L12 ScPt3 (Pm-3m) by DFT-r2SCAN → E above hull 0.0 meV per atom, cohesive energy of the solid 6.39 eV per atom, density of states at the Fermi energy 0.73 per eV per atom, bare Sommerfeld coefficient 6.92 mJ/(mol K²), density 16.63 g/cm3, ΔH_f (incl. SOC) -1.087 eV per atom; vs measured: formation enthalpy = -380 kJ/mol
hexagonal ScZnSn (P63/mmc) by DFT-r2SCAN → E above hull 0.0 meV per atom, cohesive energy of the solid 3.43 eV per atom, density of states at the Fermi energy 0.18 per eV per atom, bare Sommerfeld coefficient 1.32 mJ/(mol K²), density 6.16 g/cm3, ΔH_f (incl. SOC) -0.509 eV per atom
La2Pd4GaAl (P-3m1) by DFT-r2SCAN → E above hull 16 meV per atom, cohesive energy of the solid 4.72 eV per atom, density of states at the Fermi energy 0.50 per eV per atom, bare Sommerfeld coefficient 9.36 mJ/(mol K²), density 8.02 g/cm3
tetragonal CaRu2SiAs (I4mm) by DFT-r2SCAN → E above hull 8 meV per atom, cohesive energy of the solid 5.23 eV per atom, density of states at the Fermi energy 0.55 per eV per atom, bare Sommerfeld coefficient 6.45 mJ/(mol K²), density 6.62 g/cm3
YTaC2 (R-3m) by DFT-r2SCAN → E above hull 0.0 meV per atom, cohesive energy of the solid 7.46 eV per atom, density of states at the Fermi energy 0.14 per eV per atom, bare Sommerfeld coefficient 1.32 mJ/(mol K²), density 9.27 g/cm3, ΔH_f (incl. SOC) -0.629 eV per atom
orthorhombic La5Ga2Te2 (Cmce) by r2SCAN+rVV10 → E above hull 19 meV per atom, cohesive energy of the solid 4.72 eV per atom, density of states at the Fermi energy 0.56 per eV per atom, bare Sommerfeld coefficient 11.97 mJ/(mol K²), density 6.44 g/cm3, ΔH_f (incl. SOC) -1.139 eV per atom
monoclinic MgAg4In (C2/m) by DFT-r2SCAN → E above hull 7 meV per atom, cohesive energy of the solid 2.70 eV per atom, density of states at the Fermi energy 0.25 per eV per atom, bare Sommerfeld coefficient 3.60 mJ/(mol K²), density 8.68 g/cm3
monoclinic Mo2Cr4Zn3C3 (C2/c) by DFT-r2SCAN → E above hull 88 meV per atom, cohesive energy of the solid 4.38 eV per atom, density of states at the Fermi energy 0.52 per eV per atom, bare Sommerfeld coefficient 14.8 mJ/(mol K²), density 7.43 g/cm3
tetragonal Mo4Rh5Zn (P4/mmm) by DFT-r2SCAN → E above hull 8 meV per atom, cohesive energy of the solid 5.36 eV per atom, density of states at the Fermi energy 0.50 per eV per atom, bare Sommerfeld coefficient 11.8 mJ/(mol K²), density 11.22 g/cm3
cubic Al5S8 (F-43m) by DFT-r2SCAN → E above hull 75 meV per atom, cohesive energy of the solid 4.32 eV per atom, density of states at the Fermi energy 0.37 per eV per atom, bare Sommerfeld coefficient 11.4 mJ/(mol K²), density 2.69 g/cm3
tetragonal Rh8Pt (I4/mmm) by DFT-r2SCAN → E above hull 0.0 meV per atom, cohesive energy of the solid 5.48 eV per atom, density of states at the Fermi energy 1.32 per eV per atom, bare Sommerfeld coefficient 28.08 mJ/(mol K²), density 13.53 g/cm3, ΔH_f (incl. SOC) -0.014 eV per atom
rhombohedral BaLa2Rh (R-3m) by DFT-r2SCAN → E above hull 43 meV per atom, cohesive energy of the solid 4.25 eV per atom, density of states at the Fermi energy 0.81 per eV per atom, bare Sommerfeld coefficient 7.60 mJ/(mol K²), density 5.30 g/cm3
tetragonal Sc2AgAu (P4/mmm) by DFT-r2SCAN → E above hull 23 meV per atom, cohesive energy of the solid 4.16 eV per atom, density of states at the Fermi energy 0.65 per eV per atom, bare Sommerfeld coefficient 6.12 mJ/(mol K²), density 8.35 g/cm3, ΔH_f (incl. SOC) -0.590 eV per atom
TiPdAl2 (P4/mmm) by DFT-r2SCAN → E above hull 11 meV per atom, cohesive energy of the solid 4.68 eV per atom, density of states at the Fermi energy 0.34 per eV per atom, bare Sommerfeld coefficient 3.24 mJ/(mol K²), density 5.71 g/cm3
monoclinic Mn2ZrTe4 (C2/m) by r2SCAN+rVV10 → E above hull 48 meV per atom, cohesive energy of the solid 4.00 eV per atom, density of states at the Fermi energy 0.06 per eV per atom, bare Sommerfeld coefficient 0.91 mJ/(mol K²), density 6.25 g/cm3, ΔH_f (incl. SOC) -0.724 eV per atom
orthorhombic Ta2NiB2 (Immm) by DFT-r2SCAN → E above hull 29 meV per atom, cohesive energy of the solid 7.32 eV per atom, density of states at the Fermi energy 0.42 per eV per atom, bare Sommerfeld coefficient 4.95 mJ/(mol K²), density 13.36 g/cm3, ΔH_f (incl. SOC) -0.726 eV per atom
monoclinic Co4Ni8Pt (C2/m) by DFT-r2SCAN → E above hull 34 meV per atom, cohesive energy of the solid 4.76 eV per atom, density of states at the Fermi energy 0.97 per eV per atom, bare Sommerfeld coefficient 29.6 mJ/(mol K²), density 10.44 g/cm3, ΔH_f (incl. SOC) -0.010 eV per atom
Y2NiAuAl4 (Amm2) by DFT-r2SCAN → E above hull 33 meV per atom, cohesive energy of the solid 4.53 eV per atom, density of states at the Fermi energy 0.22 per eV per atom, bare Sommerfeld coefficient 4.08 mJ/(mol K²), density 6.04 g/cm3, ΔH_f (incl. SOC) -0.708 eV per atom
monoclinic Au2ZrTe3 (P21/m) by r2SCAN+rVV10 → E above hull 46 meV per atom, cohesive energy of the solid 4.03 eV per atom, density of states at the Fermi energy 0.12 per eV per atom, bare Sommerfeld coefficient 1.74 mJ/(mol K²), density 8.74 g/cm3, ΔH_f (incl. SOC) -0.508 eV per atom
tetragonal Ca2NiCoO6 (I4/m) by r2SCAN+U → E above hull 114 meV per atom, density of states at the Fermi energy 0.17 per eV per atom, bare Sommerfeld coefficient 4.0 mJ/(mol K²), density 4.70 g/cm3
tetragonal CoRhPt2 (P4/mmm) by DFT-r2SCAN → E above hull 17 meV per atom, cohesive energy of the solid 5.48 eV per atom, density of states at the Fermi energy 0.93 per eV per atom, bare Sommerfeld coefficient 8.80 mJ/(mol K²), density 16.32 g/cm3, ΔH_f (incl. SOC) -0.094 eV per atom
tetragonal Pu5Pb3 (I4/mcm) by DFT-r2SCAN → E above hull 25 meV per atom, cohesive energy of the solid 3.53 eV per atom, density of states at the Fermi energy 1.11 per eV per atom, bare Sommerfeld coefficient 20.96 mJ/(mol K²), density 12.99 g/cm3, ΔH_f (incl. SOC) -0.426 eV per atom
orthorhombic Rb2SrTlSb2 (Pmc21) by r2SCAN+rVV10 → E above hull 32 meV per atom, cohesive energy of the solid 2.58 eV per atom, density of states at the Fermi energy 0.16 per eV per atom, bare Sommerfeld coefficient 2.28 mJ/(mol K²), density 5.32 g/cm3, ΔH_f (incl. SOC) -0.660 eV per atom
Sn (P6/mmm) by DFT-r2SCAN → E above hull 136 meV per atom, cohesive energy of the solid 3.12 eV per atom, density of states at the Fermi energy 0.47 per eV per atom, bare Sommerfeld coefficient 1.11 mJ/(mol K²), density 7.16 g/cm3, ΔH_f (incl. SOC) 0.138 eV per atom; vs measured: Sn (I41/amd): cohesive energy = 3.13 eV per atom (0 K); Sn (gray, Fd-3m): formation enthalpy = -0.5 kcal/mol, or -0.0217 eV/atom (298 K); Sn (white, tetragonal, I41/amd): density = 7.31 g/cm³ (298 K); Sn (β (white), I41/amd): Sommerfeld coefficient = 1.78 mJ/(mol K²)
hexagonal LaMg2Ga6 (P6/mmm) by DFT-r2SCAN → E above hull 107 meV per atom, cohesive energy of the solid 2.99 eV per atom, density of states at the Fermi energy 0.36 per eV per atom, bare Sommerfeld coefficient 7.74 mJ/(mol K²), density 5.21 g/cm3
cubic TaNbWRu (F-43m) by DFT-r2SCAN → E above hull 11 meV per atom, cohesive energy of the solid 7.42 eV per atom, density of states at the Fermi energy 0.31 per eV per atom, bare Sommerfeld coefficient 2.92 mJ/(mol K²), density 14.27 g/cm3, ΔH_f (incl. SOC) -0.251 eV per atom
Ba4SbTe2 (I41/amd) by r2SCAN+rVV10 → E above hull 115 meV per atom, cohesive energy of the solid 3.97 eV per atom, density of states at the Fermi energy 0.25 per eV per atom, bare Sommerfeld coefficient 4.20 mJ/(mol K²), density 4.85 g/cm3, ΔH_f (incl. SOC) -1.579 eV per atom
triclinic Rb2MnInI6 (P-1) by r2SCAN+U+rVV10 → E above hull 56 meV per atom, density of states at the Fermi energy 0.18 per eV per atom, bare Sommerfeld coefficient 4.2 mJ/(mol K²), density 4.55 g/cm3, ΔH_f (incl. SOC) -1.059 eV per atom
monoclinic YCu2F6 (C2/m) by r2SCAN+U → E above hull 127 meV per atom, density of states at the Fermi energy 0.42 per eV per atom, bare Sommerfeld coefficient 8.91 mJ/(mol K²), density 4.49 g/cm3
orthorhombic Sc6Ni18Si11 (Immm) by DFT-r2SCAN → E above hull 0.0 meV per atom, cohesive energy of the solid 5.32 eV per atom, density of states at the Fermi energy 0.39 per eV per atom, bare Sommerfeld coefficient 31.9 mJ/(mol K²), density 6.30 g/cm3
Ba4Pd3Ga (Pmm2) by DFT-r2SCAN → E above hull 44 meV per atom, cohesive energy of the solid 3.45 eV per atom, density of states at the Fermi energy 0.58 per eV per atom, bare Sommerfeld coefficient 10.88 mJ/(mol K²), density 6.03 g/cm3
Fe3Rh4Ir2 (C2/m) by DFT-r2SCAN → E above hull 84 meV per atom, cohesive energy of the solid 5.64 eV per atom, density of states at the Fermi energy 0.93 per eV per atom, bare Sommerfeld coefficient 19.80 mJ/(mol K²), density 13.24 g/cm3, ΔH_f (incl. SOC) -0.085 eV per atom